DFT results

DD-r2SCANH with spin-orbit coupling predicts that TaNaO<sub>3</sub> (space group R3c) has a calculated band gap E<sub>g</sub> of 5.08 eV. In the lab, TaNaO3 (perovskite) shows a band gap of 4.0 eV (approximate value).

HSE06 gives an aluminum atom occupying a zinc lattice site in ZnBr<sub>2</sub> (space group I4<sub>1</sub>/acd) a (-1/+1) thermodynamic transition level above the valence band edge of 3.69 eV and a (-1/+1) thermodynamic transition level below the conduction band edge of 0.83 eV.

r2SCAN+rVV10 predicts that La2AsBr2 (space group No. 164) has a density of states at the Fermi energy of 0.34 per eV per atom.

r2SCAN+rVV10 gives SnRb<sub>6</sub>Cl<sub>8</sub> (space group R-3) an ab-plane hole mass of 22 m₀ and a c-axis hole mass m<sub>h</sub>,c of 28 m₀.

r2SCAN gives Al<sub>4</sub>Ag<sub>8</sub>Sc (space group I4/mmm) a minimum Ag–Al interatomic distance of 2.67 Å and a minimum Sc–Ag interatomic distance of 3.11 Å.

r2SCAN+rVV10 predicts that Bi<sub>3</sub>AlK<sub>6</sub> (space group P2<sub>1</sub>/m) has a minimum Al–Bi interatomic distance of 2.66 Å, a shortest K–K distance of 3.49 Å, a minimum K–Bi interatomic distance of 3.53 Å and a minimum K–Al interatomic distance of 3.66 Å.

r2SCAN gives AuSi (space group Cmcm) a density of states at the Fermi energy of 0.039 per eV per atom.

vdW-DF-cx gives cubic NbN a cell volume per atom of 10.6 Å3/atom. As measured, it has a volume of 10.50 Å³/atom (diffraction).

GW (G0W0@HSE06) gives TaAlO<sub>4</sub> (space group F-43m) (fixed AlVO<sub>4</sub> cell) a calculated band gap E<sub>g</sub> of 8.00 eV.

HSE06 predicts that Ag vacancy in BaAg2SnSe4 (space group I222) has an acceptor ionization energy (-1/0) of 0.03 eV and a (-1/0) thermodynamic transition level below the conduction band edge of 0.83 eV.

r2SCAN with HSE06 band edges gives the TiSi/Si(111) interface, with Pd segregated at the interface (remark: this method failed its lab check) a Φ<sub>Bn</sub> of 0.46 eV and a Φ<sub>Bp</sub> of 0.66 eV.

r2SCAN predicts that cubic Li3Bi (space group Fm-3m) has an averaged Li self-IFC of 32 N/m and an averaged Bi self-IFC of 68 N/m.

r2SCAN+rVV10 gives the Ti(0001)/Cu<sub>2</sub>O(111) interface (remark: this method failed a lab check: work of separation) a W<sub>sep</sub> of 5.60 J/m^2.

r2SCAN with HSE06 band edges predicts that an oxygen vacancy in MoDyO<sub>4</sub>Cl (space group C2/m) (crystallographic site 4i, (x, y, z) = (0.46, 0, 0.2)) (remark: further charges may be stable; 4f levels left out) has a (+1/+2) thermodynamic transition level above the valence band edge of 2.40 eV, a (+1/+2) thermodynamic transition level below the conduction band edge of 1.40 eV, a (0/+1) thermodynamic transition level above the valence band edge of 3.15 eV and a donor ionization energy (0/+1) of 0.65 eV.

r2SCAN gives SnPtLa (space group P-62m) a La 5d electron count per atom (filled states) of 2.2, an occupied La 5d band centre relative to E<sub>F</sub> of -2.98 eV, a La 4f electron count per atom (filled states) of 0.2, an occupied La 4f band centre relative to E<sub>F</sub> of -2.37 eV, a Pt 5d electron count per atom (filled states) of 8.9 and an occupied Pt 5d band centre relative to E<sub>F</sub> of -3.75 eV.

HSE06 predicts that SrMnP<sub>2</sub>O<sub>8</sub> (space group P-3) has a calculated band gap E<sub>g</sub> of 3.49 eV.

r2SCAN predicts that SrZnSnP<sub>2</sub>O<sub>8</sub> (space group P-1) has an energy separation between the two highest valence bands of 0.24 eV.

r2SCAN+rVV10 gives MgTe (space group Pmmn) an electron mass parallel to the b-axis of 0.20 m₀, an electron effective mass along a of 0.25 m₀ and a c-axis electron effective mass of 0.31 m₀.

r2SCAN+rVV10 shifted to the HSE06 gap predicts that Ag<sub>3</sub>La<sub>3</sub>Sb<sub>4</sub> (space group I-43d) has a refractive index in the long-wavelength limit of 4.37, an optical dielectric constant of 19.1, a refractive index at 589 nm of 4.36, a direct absorption edge (α = 1 μm⁻¹) of 1.03 eV, a calculated E<sub>onset</sub> − E<sub>g</sub> of 0.21 eV and a direct absorption edge (α = 10 μm⁻¹) of 1.49 eV.

r2SCAN+U gives CaNi<sub>3</sub>P<sub>4</sub>O<sub>14</sub> (space group P2<sub>1</sub>/c) (calculated at 600 K) a cubic force at classical thermal amplitudes (% of harmonic) of 18, a percentage contribution of four-phonon processes to the scattering of heat-carrying phonons of 14 and a Wigner coherence term as a percentage of total κ<sub>L</sub> of 36.

HSE06 with spin–orbit coupling gives holes in BaMgSnSb2 (space group No. 36) a Seebeck coefficient at 900 K and a carrier concentration of 1e+18 cm⁻³ of -15 uV/K, a Seebeck coefficient at 900 K and a carrier concentration of 1e+19 cm⁻³ of -15 uV/K, a Seebeck coefficient at 900 K and a carrier concentration of 1e+20 cm⁻³ of -10 uV/K and a Seebeck coefficient at 900 K and a carrier concentration of 1e+21 cm⁻³ of 31 uV/K.

r2SCAN predicts that hcp In has a ρλ product along the least favorable axis of 7.80 ×10⁻¹⁶ Ω m².

HISS predicts that SnSi<sub>15</sub> (space group P3m1) has a DOS within ~0.4 eV of E<sub>F</sub> of 0.027 states/eV per atom.

r2SCAN predicts that Hf<sub>3</sub>ScP<sub>4</sub> (space group P2/c) has a cell volume per atom of 18.0 Å3/atom.